First-principles data

1. Mg2Mn(PO4)2 in P21/c: r2SCAN+U 300 K volume 12.83 Å³/atom, density at room temperature 2.92 g/cm³, static bulk modulus B_0 72 GPa, inverse compressibility at 0 K 69 GPa, inverse compressibility at room temperature 68 GPa, heat capacity at constant pressure (T = 300 K) 216 J/(mol K); vs experiment: volume 12.46 Å³/atom (diffraction)
2. CaAg2Ge2 in I4/mmm: r²SCAN 300 K volume 20.73 Å³/atom, density at room temperature 6.43 g/cm³, static bulk modulus B_0 73 GPa, inverse compressibility at 0 K 71 GPa, inverse compressibility at room temperature 68 GPa, heat capacity at constant pressure (T = 300 K) 125.5 J/(mol K); vs experiment: volume 20.49 Å³/atom (diffraction)
3. MgNi2O4 in I41/a: r2SCAN+U 300 K volume 10.03 Å³/atom, density at room temperature 4.86 g/cm³, static bulk modulus B_0 177 GPa, inverse compressibility at 0 K 171 GPa, inverse compressibility at room temperature 169 GPa, heat capacity at constant pressure (T = 300 K) 128.1 J/(mol K)
4. ordered In0.75Al0.25As in P-43m: r2SCAN+rVV10 300 K volume 26.77 Å³/atom, density at room temperature 5.20 g/cm³, static bulk modulus B_0 64 GPa, inverse compressibility at 0 K 63 GPa, inverse compressibility at room temperature 63 GPa, heat capacity at constant pressure (T = 300 K) 46.8 J/(mol K)
5. Ga3O14SbSi2Sr3 in P321: r²SCAN 300 K volume 13.29 Å³/atom, density at room temperature 4.75 g/cm³, static bulk modulus B_0 110 GPa, inverse compressibility at 0 K 108 GPa, inverse compressibility at room temperature 106 GPa, heat capacity at constant pressure (T = 300 K) 419 J/(mol K)
6. cubic lutetia (Lu2O3): r²SCAN 300 K volume 14.02 Å³/atom, density at room temperature 9.43 g/cm³, static bulk modulus B_0 164 GPa, inverse compressibility at 0 K 160 GPa, inverse compressibility at room temperature 158 GPa, heat capacity at constant pressure (T = 300 K) 102.0 J/(mol K); vs experiment: volume 14.04 Å³/atom (diffraction), density 9.42 g/cm³ (cubic, 293 K), bulk modulus 161 GPa (powder, sonic resonance), heat capacity 101.8 J/(mol K) (298.15 K, evaluated compilation)
7. CaFe2O4-type strontium indate (SrIn2O4): r²SCAN 300 K volume 13.45 Å³/atom, density at room temperature 6.73 g/cm³, static bulk modulus B_0 146 GPa, inverse compressibility at 0 K 142 GPa, inverse compressibility at room temperature 139 GPa, heat capacity at constant pressure (T = 300 K) 147.0 J/(mol K); vs experiment: volume 13.10 Å³/atom (diffraction)
8. chalcopyrite CdSnAs2 in I-42d: r2SCAN+rVV10 300 K volume 28.13 Å³/atom, density at room temperature 5.62 g/cm³, static bulk modulus B_0 58 GPa, inverse compressibility at 0 K 57 GPa, inverse compressibility at room temperature 57 GPa, heat capacity at constant pressure (T = 300 K) 95.6 J/(mol K); vs experiment: density 5.72 g/cm³ (chalcopyrite), heat capacity 97.6 J/(mol K)
9. barium yttrium oxide (BaY2O4) in Pnma: r²SCAN 300 K volume 15.76 Å³/atom, density at room temperature 5.71 g/cm³, static bulk modulus B_0 124 GPa, inverse compressibility at 0 K 121 GPa, inverse compressibility at room temperature 119 GPa, heat capacity at constant pressure (T = 300 K) 150.5 J/(mol K)
10. vanadium monosulfide (VS) in Cmcm: r²SCAN 300 K volume 15.86 Å³/atom, density at room temperature 4.35 g/cm³, static bulk modulus B_0 96 GPa, inverse compressibility at 0 K 94 GPa, inverse compressibility at room temperature 92 GPa, heat capacity at constant pressure (T = 300 K) 44.8 J/(mol K); vs experiment: VS (P63/mmc): volume 14.21 Å³/atom (diffraction); VS (phase not stated): density 4.89 g/cm³
11. SrSiO3 in P-1: r²SCAN 300 K volume 14.33 Å³/atom, density at room temperature 3.79 g/cm³, static bulk modulus B_0 71 GPa, inverse compressibility at 0 K 70 GPa, inverse compressibility at room temperature 68 GPa, heat capacity at constant pressure (T = 300 K) 87.5 J/(mol K); vs experiment: SrSiO3 (C2/c): volume 14.92 Å³/atom (293 K, diffraction), heat capacity 21.16 cal/(mol K) (298 K); SrSiO3 (Pm-3m): bulk modulus 211 GPa (diamond-anvil cell P-V data); SrSiO3 (hexagonal Sr3Si3O9): density 3.65 g/cm³ (single crystal)
12. Mo2O7Y2 in I41/a: r2SCAN+U 300 K volume 12.56 Å³/atom, density at room temperature 5.79 g/cm³, static bulk modulus B_0 195 GPa, inverse compressibility at 0 K 190 GPa, inverse compressibility at room temperature 187 GPa, heat capacity at constant pressure (T = 300 K) 219 J/(mol K); vs experiment: Mo2O7Y2 (Fd-3m): volume 12.17 Å³/atom (diffraction)
13. ordered InSb0.5As0.5 in P-4m2: r2SCAN+rVV10 300 K volume 31.49 Å³/atom, density at room temperature 5.62 g/cm³, static bulk modulus B_0 52 GPa, inverse compressibility at 0 K 51 GPa, inverse compressibility at room temperature 51 GPa, heat capacity at constant pressure (T = 300 K) 48.0 J/(mol K)
14. ordered Mg0.125Zn0.875O in Cm: r²SCAN 300 K volume 11.91 Å³/atom, density at room temperature 5.32 g/cm³, static bulk modulus B_0 146 GPa, inverse compressibility at 0 K 143 GPa, inverse compressibility at room temperature 142 GPa, heat capacity at constant pressure (T = 300 K) 39.8 J/(mol K)
15. Ni2Mo3O8 in P63mc: r2SCAN+U 300 K volume 11.02 Å³/atom, density at room temperature 6.18 g/cm³, static bulk modulus B_0 190 GPa, inverse compressibility at 0 K 184 GPa, inverse compressibility at room temperature 183 GPa, heat capacity at constant pressure (T = 300 K) 239 J/(mol K)
16. anatase titania (TiO2): r²SCAN 300 K volume 11.51 Å³/atom, density at room temperature 3.84 g/cm³, static bulk modulus B_0 190 GPa, inverse compressibility at 0 K 186 GPa, inverse compressibility at room temperature 185 GPa, heat capacity at constant pressure (T = 300 K) 56.1 J/(mol K); vs experiment: volume 11.36 Å³/atom (diffraction), density 3.84 g/cm³ (anatase), bulk modulus 179 GPa (anatase, K' refined as 4.5, high-pressure X-ray diffraction), heat capacity 56.7 J/(mol K) (anatase, 298 K)